First-principles data

tetradymite-type Bi2Se2Te, +3% (11-20) biaxial strain by rev-vdW-DF2 → volume 32.1 Å³/atom; vs measured: unstrained Bi2Se2Te (R-3m): volume = 29.43 Å³/atom (diffraction)
Ca5Sb2Te2 in Cmce, at 600 K by r²SCAN+rVV10 → median free path (heat carriers) 8.1 nm, median speed (heat carriers) 2.2 km/s, median lifetime (heat carriers) 3.3 ps
CsLaCdSe3 in Cmcm by r²SCAN+rVV10 shifted to the HSE06 gap → onset of direct absorption at 1 per μm 3.12 eV, calculated onset above band gap 0.08 eV, onset of direct absorption at 10 per μm 3.68 eV, direct absorption at 589 nm 0.00 per μm, efficiency of an ideal solar cell 0.5 μm thick by direct absorption 3.3 %
Ru2CuAl3 in P4/mmm by DFT (LDA) → lowest optical phonon at the zone centre (negative if imaginary) 121.7 cm⁻¹
Ba2SrReO6 in C2/m by HSE03 → density of states within about 0.2 eV of the Fermi level 0.494 states/eV per atom
Hg2Cd2ZnSe5 in I-4m2, electrons by r²SCAN+SOC (remark: The undoped crystal's own electrons and holes change the coefficient by 10 μV/K or more up to 10¹⁸ per cm³ at 600 K and up to 10¹⁸ at 900 K, and the second set's often at heavier doping and lower temperature too. Those values hang on the gap, and on giving electrons and holes the same relaxation time. r2SCAN usually makes a gap too narrow. HSE06 gives these bands a gap of 0.68 eV) → highest power factor over relaxation time (300 K) 0.75 ×10¹⁰ W/(m K² s), highest power factor over relaxation time (600 K) 2.2 ×10¹⁰ W/(m K² s), highest power factor over relaxation time (900 K) 4.1 ×10¹⁰ W/(m K² s)
Te in P3_121, +4.5% shear, axes [0001] and [1-100] by vdW-DF3-opt1 (remark: doubtful: it relaxed to a cell whose proportions differ from the given one's by over 8%) → lowest optical phonon at the zone centre (negative if imaginary) 77.63 cm⁻¹
Na2Ca3PuO6 in C2/m by DFT (r2SCAN) → electron mass (at 12° from [101]) 12 m_e, electron mass (along b) 35 m_e, electron mass (at 11° from [10−1]) 49 m_e
Ca4PtCu3 in Pmm2 by DFT (r2SCAN) → bulk modulus 46 GPa
CdZnSe2 in Pmn2_1, Zn monovacancy (V_Zn) by hybrid DFT (HSE06) (remark: further charges may be stable) → transition level above valence band (+2/0) 0.30 eV, transition level below conduction band (+2/0) 1.54 eV, transition level above valence band (0/-1) 0.60 eV, transition level below conduction band (0/-1) 1.25 eV, transition level above valence band (-1/-2) 0.63 eV, transition level below conduction band (-1/-2) 1.22 eV
VIr7 in P-6m2 by SevenNet-l3i5 (machine-learned potential) → bulk modulus 313 GPa
K4SrU3O12 in Im-3m by r²SCAN shifted to the HSE06 gap+SOC → onset of direct absorption at 10 per μm 4.29 eV, direct absorption at 589 nm 0.00 per μm, efficiency of an ideal solar cell 0.5 μm thick by direct absorption 0.9 %
F-43m GaP(110) on F-43m AlSb(110) by r²SCAN+rVV10 with HSE06 band edges → valence offset (film less substrate) -0.498 eV, conduction offset (film less substrate) 0.160 eV
Mg2NbVO6 in R3 by r²SCAN+U → energy above hull 39 meV/atom, density 4.53 g/cm³
Mg11In9Ga4 in Cmmm by DFT (r2SCAN) → states at the Fermi level 0.34 per eV per atom
antiperovskite Ce3InC by DFT (r2SCAN) → shear modulus 45.7 GPa, Young's modulus 108 GPa, Poisson ratio 0.18, density 7.08 g/cm³, hydrostatic bulk modulus 56.6 GPa, universal anisotropy index 0.06
Mg2GaPN4 in Pmn21, C on N's site, site 4b at 0.22 0.81 0.09 by r²SCAN with HSE06 band edges → unpaired electrons (charge 0) 1, unpaired electrons (charge -1) 0.00
La2CoPt3As4 in P-4m2 by DFT (r2SCAN) → shear modulus 49.8 GPa, Young's modulus 132 GPa, Poisson ratio 0.33, density 10.5 g/cm³, hydrostatic bulk modulus 127 GPa, universal anisotropy index 0.14
GeNb2O6 in Cc by GW (G0W0@r²SCAN) → calculated band gap 3.26 eV
β-Si3N4 in P6_3/m, C incorporated on the Si sublattice neighboring a Si monovacancy (C_Si–V_Si) by DFT (r2SCAN) (remark: the host may rearrange around C_Si–v_Si(-2); C_Si–v_Si(-4) may not be converged; C_Si–v_Si can rearrange into a lower defect) → transition level above valence band (-2/-4) 2.69 eV
TaRu2 in Pnma, (101) surface by r²SCAN+rVV10 → surface energy 3.28 J/m2
LiZrRhSi in F-43m by HSE12s → calculated band gap 2.08 eV
CaF2-type CoSi2 by DFT (r2SCAN) → width of the hyperbolic range of photon energy 0.00 eV, chroma C* 13, lightness L* 56.5, redness a* 3, yellowness b* -13, least plasma energy over polarisations 6.55 eV
Nb2Mo3 in P4/mmm by DFT (r2SCAN) → formation energy -0.11 eV/atom
Hf4FeRh3 in P4/mmm by r²SCAN+SOC → orbital moments (spins along c, Fe) 0.040 μB, orbital moments (spins along a, Fe) 0.033 μB
LiMn(SO4)(OH) in P2_1/c by r²SCAN+U → elastic constant (C46) 3.0 GPa
inverse Heusler Mn2CoSi in F-43m by DFT (r2SCAN) → mean Bader basin volume (Mn) 10.4 Å³, mean Bader basin volume (Co) 11.4 Å³, mean Bader basin volume (Si) 12.5 Å³
Ba2Pt5Au12 in R-3m by DFT (r2SCAN) → states at the Fermi level per eV per atom of its element (Ba 5d) 0.29, states at the Fermi level per eV per atom of its element (Pt 5d) 0.66, states at the Fermi level per eV per atom of its element (Au 5d) 0.097
HfZrRhZn in P4mm by DFT (r2SCAN) → permittivity at 633 nm (ε1) -0.74, permittivity at 633 nm (ε2) 22
DyB2C2 in P4/mbm by DFT (r2SCAN) → permittivity at 633 nm (ε1) 0.05, permittivity at 633 nm (ε2) 6.4
MgCd2Hg2Se5 in I-4m2 by hybrid DFT (HSE06) → formation energy -0.71 eV/atom
CaRh4In in F-43m by DFT (r2SCAN) → states at the Fermi level per eV per atom of its element (Ca 3d) 0.17, states at the Fermi level per eV per atom of its element (Rh 4d) 0.93, states at the Fermi level per eV per atom of its element (In 5s) 0.12, states at the Fermi level per eV per atom of its element (In 5p) 0.088